1. Ta5Rh4Pd (P4/mmm): PBEsol cell volume per atom 15.5 Å³ per atom
2. Mg2ZnSe6 (P21/c): r²SCAN+rVV10 cell volume per atom 21.9 Å³ per atom
3. B2AsP (Cm): GFN1-xTB (tight binding) cell volume per atom 12.5 Å³ per atom
4. tetragonal V₅Ge₃ (I4/mcm, No. 140): revPBE cell volume per atom 14.1 Å³ per atom; vs expt.: V5Ge3 (P63/mcm): volume = 14.23 Å³/atom (diffraction)
5. tetragonal KBa₂AcF₈ (I4̄m2, No. 119): r2SCAN cell volume per atom 19.1 Å³ per atom
6. orthorhombic Rh₁₆HfW₇O₄₈ (Fmmm, No. 69): r2SCAN cell volume per atom 10.8 Å³ per atom
7. orthorhombic Ir₂NiCuAl₄ (Amm2, No. 38): PBEsol cell volume per atom 12.9 Å³ per atom
8. half-Heusler ZrNiSn (F-43m): r2SCAN cell volume per atom 19.1 Å³ per atom; vs expt.: volume = 19.04 Å³/atom (diffraction)
9. La2AgPtGa4Al8 (I4/mmm): PET-OMat-S (machine-learned potential) cell volume per atom 19.6 Å³ per atom
10. Ca2ScBiO6 (R-3): MACE-MPA-0+D3(BJ) (machine-learned potential) cell volume per atom 13.4 Å³ per atom
11. monoclinic BSF (P2₁/m, No. 11): rVV10 cell volume per atom 14.9 Å³ per atom
12. monoclinic AlAs₃Te₆ (Pm, No. 6): HSEsol cell volume per atom 27.6 Å³ per atom
13. monoclinic Ca₇Nb₈O₂₄ (Pm, No. 6): r2SCAN cell volume per atom 12.4 Å³ per atom
14. tetragonal Pd₄PtCu₅ (P4/mmm, No. 123): r2SCAN cell volume per atom 13.3 Å³ per atom
15. monoclinic Bi₂InS₄I (C2/m, No. 12): r2SCAN cell volume per atom 27.7 Å³ per atom
16. monoclinic Ti₄Mo₃ (C2/m, No. 12): SevenNet-l3i5 (machine-learned potential) cell volume per atom 16.0 Å³ per atom